K4Y3PaTe8 (R-3m) was studied in r²SCAN+rVV10, where its cell volume per atom equals 35.2 Å³ per atom.
MgFe₂B₂ (I4/mmm, tetragonal) was studied in TM (remark: not the ground state), where its cell volume per atom equals 9.8 Å³ per atom.
MgZnF4 (Cmcm) was studied in DFT-r2SCAN, where its cell volume per atom equals 12.7 Å³ per atom.
FrAmO2 (P63/mmc) was studied in DFT-r2SCAN, where its cell volume per atom equals 20.5 Å³ per atom.
Rh₄Ir₄Pt₅ (I4/m, tetragonal) was studied in DFT-r2SCAN, where its cell volume per atom equals 14.4 Å³ per atom.
AgCu2AuSn2 (Cmcm) was studied in PET-OMat-S (machine-learned potential), where its cell volume per atom equals 18.7 Å³ per atom.
Ta₄Ni₃Te₁₆ (C2/m, monoclinic) was studied in r²SCAN+rVV10, where its cell volume per atom equals 26.5 Å³ per atom.
Within DFT-r2SCAN, MgZnO₂ (P4/nmm, tetragonal) (SL with (m, n) = (2, 2)) is found to have a cell volume per atom of 9.5 Å³ per atom.
Within PET-OMat-S+D3(BJ) (machine-learned potential), C₆H₈Cl₆Cu₂N₄ (P1̄, triclinic) (-0.8% equibiaxial strain in (001)) (remark: not the ground state) is found to have a cell volume per atom of 12.5 Å³ per atom. Experimentally, unstrained C6H8Cl6Cu2N4 (P-1) has a volume of 13.16 Å³/atom (293 K, diffraction).
La₂FeO₄ (Fmmm, orthorhombic) was studied in CHGNet 0.3.0 (machine-learned potential), where its cell volume per atom equals 14.3 Å³ per atom.
Within DFT-r2SCAN, Na₄Pa₃TaN₈ (R3̄m, rhombohedral) is found to have a cell volume per atom of 14.6 Å³ per atom.
niobium indium carbide MAX phase was studied in DFT-r2SCAN, where its cell volume per atom equals 15.8 Å³ per atom.
Ba₄AgN (P2₁/c, monoclinic) was studied in DFT-r2SCAN, where its cell volume per atom equals 43.5 Å³ per atom.
AgBiSCl₂ (Cmcm, orthorhombic) was studied in DFT-r2SCAN, where its cell volume per atom equals 24.3 Å³ per atom. Experiment gives it a volume of 24.02 Å³/atom (diffraction).
LiZr3Pd2N (Fd-3m) was studied in DFT-PBEsol, where its cell volume per atom equals 15.4 Å³ per atom.
Within DFT-r2SCAN, Ni₂Rh (I4/mmm, tetragonal) is found to have a cell volume per atom of 11.8 Å³ per atom.
Ba3Zn (P4/mmm) was studied in DFT-r2SCAN, where its cell volume per atom equals 49.3 Å³ per atom.
Pb₃In₄O₉ (R32, rhombohedral) was studied in SevenNet-l3i5 (machine-learned potential), where its cell volume per atom equals 15.3 Å³ per atom.
Within PET-OMat-S (machine-learned potential), Ca2Pd2Sn3Pb (Cm) is found to have a cell volume per atom of 24.4 Å³ per atom.
Within DFT-r2SCAN, Co₃Si₅ (P3̄m1, trigonal) is found to have a cell volume per atom of 11.9 Å³ per atom.
Within DFT-r2SCAN, CoRu₃ (Pmmn, orthorhombic) is found to have a cell volume per atom of 12.8 Å³ per atom.
Within r²SCANh, spinel ZnSc₂O₄ is found to have a cell volume per atom of 11.8 Å³ per atom.
Within DFT-r2SCAN, LiAgTcCl₆ (P3̄1c, trigonal) is found to have a cell volume per atom of 22.4 Å³ per atom.
Within DFT-r2SCAN, YSc₂Ru (Immm, orthorhombic) is found to have a cell volume per atom of 22.4 Å³ per atom.
AgAuCdO₂ (C2/c, monoclinic) was studied in DFT-HSE06, where its cell volume per atom equals 18.6 Å³ per atom.
Within DFT-r2SCAN, Cu2Ag3 (C2/m) is found to have a cell volume per atom of 15.0 Å³ per atom.
Within r²SCAN+U, TbCdCr2O8 (I-4m2) is found to have a cell volume per atom of 13.2 Å³ per atom.
Hg₂Zn₃S₂Te₃ (Imm2, orthorhombic) (-2% uniaxial deformation along [100]) was studied in DFT-PBEsol, where its cell volume per atom equals 26.4 Å³ per atom.
SrPbH₂O₂ClBr (P3m1, trigonal) (+1.6% uniaxial deformation along [112̄0]) was studied in DFT-r2SCAN, where its cell volume per atom equals 19.6 Å³ per atom.
Ba₂As (Fm3̄m, cubic) was studied in DFT-PBEsol, where its cell volume per atom equals 38.4 Å³ per atom. In experiments on Ba2As (I4/mmm), the volume is 38.07 Å³/atom (diffraction).
Within DFT-PBEsol, Cd3Hg2Zn3S8 (P3m1) (at 3 GPa) is found to have a cell volume per atom of 21.8 Å³ per atom.
gamma-TiAl (P4/mmm) was studied in GAM, where its cell volume per atom equals 15.8 Å³ per atom.